Simulation summary

Crystal  Space group  Method  Remark  Result
Ba2BiNiO6  Fm-3m, cubic  r2SCAN+U  -  total magnetic moment per atom 0.10 μB per atom
AlAs0.875Sb0.125/Si0.03125Ge0.96875 on Ge(110)  -  HSE06 + SOC  this method failed a lab check: barrier for electrons  Ec(Si0.03125Ge0.96875) - Ec(AlAs0.875Sb0.125) 0.068 eV
Cs2CaCl4  I4/mmm, tetragonal  r2SCAN  -  volume 35.8 Å³/atom
Zr2PdZn3In2  P-4m2, tetragonal  MACE-MPA-0 (machine-learned potential)  -  formation energy per atom -0.25 eV/atom
LaSeF(0001) on Sr4P2O(101)  -  r2SCAN+rVV10 with HSE06 band edges  -  Ev(LaSeF) - Ev(Sr4P2O) -1.57 eV; Ec(LaSeF) - Ec(Sr4P2O) -1.02 eV
ScCoIn  Cmcm, orthorhombic  r2SCAN  -  imaginary part of the interband dielectric function at 0.5 eV 42; imaginary part of the interband dielectric function at 0.75 eV 32; imaginary part of the interband dielectric function at 1 eV 26; imaginary part of the interband dielectric function at 1.25 eV 19; imaginary part of the interband dielectric function at 1.5 eV 16; imaginary part of the interband dielectric function at 2 eV 15
Sb4Se4TeS  C2/m, monoclinic  r2SCAN+rVV10  -  volume 27.7 Å³/atom
Ba3GdInS6  R-3c, rhombohedral  r2SCAN+rVV10  -  1D u_rms(Ba) at 0 K 0.039 Å; 1D u_rms(Gd) at 0 K 0.035 Å; 1D u_rms(In) at 0 K 0.038 Å; 1D u_rms(S) at 0 K 0.054 Å
Cu2Au8In  C2/m, monoclinic  r2SCAN  -  abs. cross section per particle volume (small sphere in water, 400–700 nm) 27 μm²/μm³; abs. cross section per particle volume (small sphere in water, 700–1350 nm) 1.5 μm²/μm³
MgIrF6  R-3  r2SCAN  -  volume 12.5 Å³/atom
MgBe2F6  C2, monoclinic  a hybrid's calculation of manganese's light (HSE06 ΔSCF on r2SCAN+U's structure, scaled to measurement)  -  emission energy Eem of Mn²⁺ 2.5 eV
ZnCoFe4O8  F-43m, cubic  r2SCAN+U  -  hull distance 6 meV per atom; D_calc 5.23 g cm⁻³